Simulation summary

| formula | space group | case | functional | result | experiment |
|---|---|---|---|---|---|
| P2Se3 | Cm | - | vdW-DF3-opt2 | mass density 4.02 g/cm³ | - |
| SrH2 (strontium hydride) | R-3m | - | HSEsol | calculated direct gap E_g^dir 3.30 eV; mass density 3.17 g/cm³; signed distance to the hull of all other phases (positive above) 85 meV/atom | SrH2 (distorted PbCl2 type, Pnma): density = 3.27 g/cm³ |
| ordered Rb0.5Li0.5Br | Cmcm | - | r2SCAN+rVV10 | mass density 3.42 g/cm³; signed distance to the hull of all other phases (positive above) 1 meV/atom; cohesive energy of the solid 3.22 eV atom⁻¹ | - |
| phenakite-type Be2GeO4 | - | - | r²SCAN | mass density 3.89 g/cm³; signed distance to the hull of all other phases (positive above) -14 meV/atom; cohesive energy of the solid 5.76 eV atom⁻¹ | density = 3.868 g/cm³ (R-3) |
| ScPt4AgGe | P4/mmm | spin-restricted | r²SCAN | mass density 14.56 g/cm³; cohesive energy of the solid 5.51 eV atom⁻¹; DOS at E_F 0.22 per eV per atom | - |
| PdSnS | P213 | - | PBEsol | calculated VBM–CBM gap 0.06 eV | - |
| SrEuF4 | P4/mmm | - | r²SCAN | atomic volume 16.2 Å³ per atom | - |
| PdTe2 | P-3m1 | - | r²SCAN | electrical resistivity at 300 K 23.7 μΩ·cm | resistivity = 60 μΩ cm (CdI2 type, ceramic, 300 K, electrical resistivity) |
| β-Sn | I41/amd | - | PET-OMAD-S (machine-learned potential) | atomic volume 26.8 Å³ per atom | volume = 27.06 Å³/atom (298 K, diffraction) |
| ordered NaI0.75Cl0.25 | Pm-3m | - | PET-OMAD-S (machine-learned potential) | B_0 18 GPa | - |
| Cu2ScGaO4 | R-3m | superlattice, 2/2 stacking | MACE-MPA-0 (machine-learned potential) | E_form -1.97 eV atom⁻¹ | - |
| TiAuAl | P63/mmc | - | r²SCAN | E_form -0.56 eV atom⁻¹ | - |
| rock-salt sodium chloride | Fm-3m | - | PBE | static ε_r 6.5 | static permittivity = 5.62 (static) |
| Mg4ScO4N | I4/m | - | r²SCAN | calculated E_P at the smallest direct gap 0.22 eV | - |
| AlCu | P63/mmc | - | r²SCAN | electrical resistivity at 300 K 7.8 μΩ·cm | AlCu (C2/m): resistivity = 11.4 μΩ cm |
| RbMn2AlO6 | R-3 | - | r2SCAN+rVV10 | mass density 3.79 g/cm³; signed distance to the hull of all other phases (positive above) 9 meV/atom; cohesive energy of the solid 5.29 eV atom⁻¹ | - |
| CrVO3 | R3c | double counting: following, kelvin: 600 | PBEsol+DMFT at 600 K, paramagnetic | E_g (DMFT, paramagnetic) 0.8 eV; maximum single-axis long-lived local moment of the paramagnetic phase from DMFT 2.9 μB; maximum root-mean-square z component of the instantaneous local moment in DMFT 3.02 μB | - |
| Zn3VSiN5 | P1 | - | r²SCAN | mass density 5.22 g/cm³; signed distance to the hull of all other phases (positive above) 37 meV/atom; cohesive energy of the solid 4.48 eV atom⁻¹ | - |
| NaFeO3 | R-3 | - | PBEsol | maximum atomic magnetic moment μ_max 1.98 μB; net magnetization 0.00 T; E(lowest non-FM order) − E(FM) -178 meV per magnetic atom | - |
| EuSbO4 | P2/c | - | r²SCAN | mass density 7.05 g/cm³; cohesive energy of the solid 4.96 eV atom⁻¹ | - |
| AgTaF6 (silver hexafluorotantalate) | R-3 | - | r²SCAN | E_form -2.94 eV atom⁻¹ | - |
| BaPd2Pb3 | P6/mmm | - | the learned potential PET-MAD, at its own relaxed structure and not DFT's | mean atomic volume of the MLFF-optimized structure 26.73 Å³ per atom; E_f (MLIP energies, MLIP-relaxed geometries) -0.437 eV atom⁻¹; MLIP energy above competing phases (MLIP-relaxed structures) 99 meV/atom | - |
| double perovskite strontium aluminum tantalate | Fm-3m | - | r²SCAN | calculated direct gap E_g^dir 4.18 eV | - |
| YGaN2 | P3m1 | biaxial ε_∥ = -1.5%, (11-20) plane | LDA | elastic strain energy 3.869 meV/atom; average in-plane stress (tensile positive) -2.742 GPa | - |
| CaHg2 | I4/mmm | - | r²SCAN | mass density 9.78 g/cm³; signed distance to the hull of all other phases (positive above) 27 meV/atom; cohesive energy of the solid 1.50 eV atom⁻¹; DOS at E_F 0.30 per eV per atom | - |
| NiPd2Zn | P4/mmm | double counting: fixed, kelvin: 600 | PBEsol+DMFT at 600 K with a fixed double counting | share of the density of states projected onto magnetic ions at the poorer gap edge in dynamical mean-field theory (0 if there is no gap or a wide band sets it) 0.0 % | - |
| alpha-Ti | P63/mmc | +3% biaxial strain in the (0001) plane | PW91 | ρλ perpendicular to the c-axis 11.94 10⁻¹⁶ Ω m²; c-axis resistivity–mean free path product 11.67 10⁻¹⁶ Ω m²; elastic strain energy 16.04 meV/atom; average in-plane stress (tensile positive) 5.285 GPa | - |
| CaY2Te3 | Immm | - | r2SCAN+rVV10 | total magnetic moment per atom 0.00 μB per atom | - |
| InAlO3 | P63/mmc | - | r2SCAN+rVV10 | total magnetic moment per atom 0.00 μB per atom | - |
| FeSi (iron monosilicide) | F-43m | spin-restricted | r²SCAN | E_form 1.08 eV atom⁻¹ | FeSi (P213): formation enthalpy = -19 kcal/mol (298 K) |
| antifluorite rubidium sulfide | Fm-3m | uniaxially strained by +2.25% along [001], zero transverse strain | r²SCAN | m_e* 0.36 m_0 | - |
| SmInO3 | P63cm | temperature: 300, mass of: Sm, mass: 167.3 | Boltzmann equation in r2SCAN, with Sm's mass set to 167.3 | r2SCAN Boltzmann-transport lattice thermal conductivity κ_lat at room temperature, averaged over x, y and z, with the mass of one element artificially changed 13.40 W/mK; maximum directional κ_L at room temperature from the r2SCAN phonon Boltzmann transport equation with one element's mass modified 13.78 W/mK; r2SCAN BTE phonon thermal conductivity κ_ph in the direction of poorest heat conduction at room temperature, with one element assigned a different mass 13.21 W/mK; lattice thermal conductivity anisotropy κ_max/κ_min at room temperature with one element's mass changed (BTE, r2SCAN) 1.04; r2SCAN BTE isotope-pure κ_ph at room temperature, averaged over directions, with one element assigned a different mass 13.76 W/mK; average phonon linewidth-to-frequency ratio at room temperature from the r2SCAN Boltzmann transport equation with the mass of one element modified 1.7 % | - |